Simulation summary

OFR2 run on scandium disilicide (space group Cmcm) finished: calculated bandgap energy = 0.0 eV
HSE06 run on Rb5IBr4 (space group Immm) finished: calculated bandgap energy = 5.0 eV
rVV10 run on WTiS₃Se (space group P3m1) finished: calculated bandgap energy = 0.0 eV
r²SCAN+rVV10 run on Zr₂TeSe₂ (space group Immm) finished: calculated bandgap energy = 0.0 eV
LC-ωPBE run on nickel tungsten oxide (space group P2/c), geometry: r2SCAN+U finished: calculated bandgap energy = 9.2 eV; vs experiment: band gap = 2.97 eV (wolframite)
HSE06 run on SnErKI₆ (space group P312) (remark: 4f levels left out) finished: calculated bandgap energy = 3.6 eV
HSE06+D3(BJ) run on Hf2VS4Te2 (space group C2/m), sheet, 1 layer finished: calculated bandgap energy = 0.0 eV
r²SCAN+U run on Au₂NiTlO₆ (space group C2/c) finished: calculated bandgap energy = 0.4 eV
mTASK run on Sn2CdGeSeSTe2 (space group Pm), 1 + 1 superlattice finished: calculated bandgap energy = 0.0 eV
HSE06+D3 run on C7H6ClNO2 (space group P-1), at 3 GPa finished: calculated bandgap energy = 4.5 eV
r²SCAN run on IrSc₃O (space group R-3c) finished: calculated bandgap energy = 0.0 eV
HSE06 run on Au2Ag3 (space group Fdd2), (010) surface, 10.5 Å film finished: calculated bandgap energy = 0.0 eV
PBEsol run on PbGe₂S₂Se (space group Cmc2₁), fixed PbSn₂S₂Se cell finished: calculated bandgap energy = 1.0 eV
HSE06 run on CsMnC₃N₃ (space group Fm-3m) finished: calculated bandgap energy = 1.5 eV
HSE06 run on InGaN2 (space group P-3m1) finished: calculated bandgap energy = 1.5 eV; vs experiment: In0.5Ga0.5N (alloy, wurtzite, P63mc): band gap = 1.75 eV (film, 295 K, optical absorption)
r²SCAN run on Ir₃Mn (space group Pmmn) finished: calculated bandgap energy = 0.0 eV
HSE06 run on AgCoSe₂O₆ (space group Pna2₁) finished: calculated bandgap energy = 2.9 eV
HSE06 run on Hg₂AgK₃F₉ (space group P-3m1) finished: calculated bandgap energy = 0.0 eV
HISS+SOC run on Cd₄SSe₂Te (space group R3m) finished: calculated bandgap energy = 0.0 eV
r²SCAN run on titanium(IV) sulphate (space group R3) finished: calculated bandgap energy = 2.8 eV
HSE06 run on Ca₀.₅Ba₀.₅F₂ (space group Pnma), random alloy (remark: The cell didn't keep the structure that is given, since its atoms lie 0.36 Å (rms) from their sites, so its values are those of a distorted form) finished: calculated bandgap energy = 8.9 eV
r²SCAN run on Cs2Pt(SeO3)2 (space group C2/m) finished: calculated bandgap energy = 2.1 eV
r²SCAN+rVV10 run on SnI₃Cl (space group P2₁) finished: calculated bandgap energy = 2.0 eV
GW (G₀W₀@r²SCAN) run on α-cristobalite silicon(IV) oxide (space group P4₁2₁2) finished: calculated bandgap energy = 9.6 eV; vs experiment: SiO2 (phase not stated): band gap = 9.2 eV